Simulation summary

At the LDA level, AuAgF6 (No. 149) shows a Hill-averaged shear modulus G_H of 15.74 GPa, a VRH Young's modulus of 43.29 GPa, an elastic stiffness coefficient c11 of 62.40 GPa, an elastic stiffness coefficient c12 of 44.59 GPa and an elastic stiffness coefficient c13 of 61.19 GPa.

According to HSE06, a Sr(i) center in K2SrP4O12 (No. 82) (remark: further charges may be stable) has an ε(1+/2+) − E_v of 5.94 eV and an E_c − ε(1+/2+) of 1.71 eV.

According to r2SCAN, Sr8AgIn2 (No. 12) has an E_f of -0.27 eV atom⁻¹.

According to r2SCAN, Sr3Fe2O8 (No. 12) has a distance to the convex hull of 59 meV/atom, a cohesion energy of 5.07 eV atom⁻¹ and a density of 4.69 g/cc.

According to MACE-MPA-0 (machine-learned potential), CoAlSi (P21/m) (remark: without LO-TO splitting) has a highest-frequency Γ mode without LO–TO splitting of 408 1/cm.

At the PET-OMat-S+D3(BJ) (machine-learned potential) level, Li2AcInSe3S (No. 8) shows an E_f of -1.32 eV atom⁻¹.

At the PET-OMat-S (machine-learned potential) level, chalcostibite CuSbS2 (uniaxially strained by +3.6% along [100], zero transverse strain) (remark: without LO-TO splitting) shows a highest-frequency Γ mode without LO–TO splitting of 316 1/cm. In the lab, CuSbS2 (chalcostibite, Pnma) shows a highest zone-centre phonon of 335 cm⁻¹ (film, Raman).

According to r2SCAN, SrMg6Ag6 (No. 71) has an absorption cross section per particle volume (C_abs/V) for a small sphere immersed in water, 400 to 700 nm of 25 μm²/μm³ and an absorption cross section per particle volume (C_abs/V) for a small sphere immersed in water, 700 to 1350 nm of 1.5 μm²/μm³.

According to r2SCAN+rVV10, BaP4Te2 (Pnma) has a modulus of rigidity of 21.1 GPa, a modulus of elasticity in tension of 52.9 GPa, a Poisson's ratio σ of 0.25, a density of 4.49 g/cc, an inverse volume compressibility of 33.4 GPa and a universal anisotropic index of 1.2.

At the r2SCAN+rVV10 with HSE06 band edges level, a Fe(Al) center in ordered AgAlTe0.5Se1.5 (No. 5) (in the growth limit that most favours this defect) shows a formation energy in the +1 charge state with the Fermi level at the valence band maximum of 0.48 eV, a formation energy in the 0 charge state with the Fermi level at the valence band maximum of 0.32 eV, a formation energy in the -1 charge state with the Fermi level at the valence band maximum of 1.64 eV and a formation energy in the -2 charge state with the Fermi level at the valence band maximum of 4.50 eV.

At the r2SCAN+rVV10 level, RbYNb6Cl18 (No. 146) shows a Cl 3p-band center vs. VBM (occupied states) of -4.40 eV.

At the r2SCAN+U+rVV10 level, RbWBr6 (C2/c) shows a valence-band hole effective mass at an angle of 3° to c of 1.5 m_e, a b-axis hole mass m_h,b of 2.0 m_e and a hole mass 3° off the bc-plane normal of 6.0 m_e.

According to r2SCAN+rVV10 with HSE06 band edges, a Co(i) center in GaSb (remark: further charges may be stable) has a number of unpaired spins in charge state +1 of 2.

According to linear response in PBEsol, Sc4ZrP5 (No. 194) has a λ of 0.47.

At the r2SCAN+U+rVV10 shifted to the HSE06 gap level, TiOCl (Pmmn) shows a computed absorption onset energy minus bandgap of 0.71 eV, an absorption threshold for vertical transitions at α = 10 μm⁻¹ of 4.73 eV, an α_direct at λ = 589 nm of 0.00 per μm and an ideal solar conversion efficiency of a 0.5 micron thick PV cell without phonon-assisted absorption of 4.1 %.

According to r2SCAN+rVV10, ScThO3 (No. 62) has a maximum on-site magnetic moment of 0.28 μB, a magnetization of 0.17 T, a Fermi-level spin polarization magnitude of 17 % and an energy of the lowest non-ferromagnetic order relative to the ferromagnetic state of 8 meV per magnetic atom.

At the r2SCAN level, HoPd3S4 (No. 223) shows a 5d orbital population per Ho atom (occupied states) of 1.8, a 4d orbital population per Pd atom (occupied states) of 9.0, an occupied Pd 4d band center relative to the Fermi level of -3.39 eV, a 3p orbital population per S atom (occupied states) of 4.5 and an occupied S 3p band center relative to the Fermi level of -4.54 eV.

At the r2SCAN level, Ca2Cd15Al2Si6O32 (P-1) shows a cell volume per atom of 13.8 Å³/atom.

At the r2SCAN level, Ba2PuZrO6 (No. 225) shows a distance to the convex hull of 28 meV/atom, a cohesion energy of 6.45 eV atom⁻¹, a density of 7.38 g/cc and a spin-orbit-corrected formation energy per atom of -3.459 eV atom⁻¹.

According to r2SCAN+U shifted to the HSE06 gap, Ag2Mn3Cl8 (No. 166) has a refractive index for 589 nm light polarised normal to the c axis of 1.86 and a refractive index for 589 nm light polarised parallel to the c-axis of 1.88.

According to r2SCAN, Ru3PdGa4 (No. 123) has a density of 10.41 g/cc, a formation energy ΔE_cp relative to the most competing phases of 28 meV/atom, a cohesion energy of 4.71 eV atom⁻¹ and a Fermi-level density of states of 0.57 per eV per atom.

According to r2SCAN+rVV10 with HSE06 band edges, a film of platinum digermanide (110) on tristrontium silicate (100) (remark: this method failed a lab check: a barrier's change between two metals on one substrate) has a Φ_Bn of 2.96 eV and a Φ_Bp of 2.65 eV.

According to HSE06, C13H15N3O2 (No. 11) has a computed band gap of 2.71 eV.

At the PET-OMat-S (machine-learned potential) level, La3Y3Mg2InAl3 (No. 44) shows a compression modulus of 47 GPa.

According to r2SCAN, SrY2O4 (No. 227) has a Fröhlich α (electrons) of 2.08, an electron polaron stabilization energy of 141 meV, an electron-polaron mass m_pol of 0.70 m_e, a hole Fröhlich parameter α_h of 4.03, a stabilisation energy of the hole polaron of 282 meV and a polaron mass for holes of 4.6 m_e.

According to r2SCAN, Nd2CuGe2O8 (No. 8) has a C44 of 55.8 GPa, a C55 of 52.2 GPa, a C66 of 31.2 GPa, a C15 of -17.0 GPa, a C25 of -2.8 GPa and a C35 of -34.6 GPa.

At the HSE06 level, ZrAuGe2 (P4/nmm) shows an electronic DOS in a window of about ±0.2 eV centered on the Fermi energy of 0.351 states/eV per atom, a Hill-averaged shear modulus G_H of 56.61 GPa, a VRH Young's modulus of 147.9 GPa, an elastic stiffness coefficient c11 of 185.1 GPa, an elastic stiffness coefficient c12 of 123.5 GPa and an elastic stiffness coefficient c13 of 89.40 GPa.

At the r2SCAN level, Ho3Pt4 (No. 148) shows a width of the hyperbolic region of 0.00 eV and an interband ε_2 averaged over 800–2500 nm of 42.

According to r2SCAN+rVV10 shifted to the HSE06 gap, C8H18Br4Si2 (No. 2) has an absorption threshold for vertical transitions at α = 1 μm⁻¹ of 5.00 eV, a computed absorption onset energy minus bandgap of 0.03 eV, an absorption threshold for vertical transitions at α = 10 μm⁻¹ of 6.12 eV, an α_direct at λ = 589 nm of 0.00 per μm and an ideal solar conversion efficiency of a 0.5 micron thick PV cell without phonon-assisted absorption of 0.0 %.

According to r2SCAN, Ta2NiPt (No. 99) has a ħω_p (intraband, unscreened) of 4.72 eV, an unscreened plasma energy (minimum over polarisation directions) of 3.68 eV, a lowest bulk plasmon energy of 16.28 eV, an α_s (opaque sample) of 43 %, a light transmittance τ_v of a 10 nm layer of 17 % and a width of the hyperbolic region of 0.00 eV.

According to HSE06, Ti2NbMoSi4 (No. 47) (remark: doubtful: it includes the strain energy of another functional's geometry) has an E_f of -0.45 eV atom⁻¹.

According to r2SCAN+rVV10, Ag3OsBr9 (Cc) has a DOS at the Fermi level (SOC included) of 0.41 per eV per atom.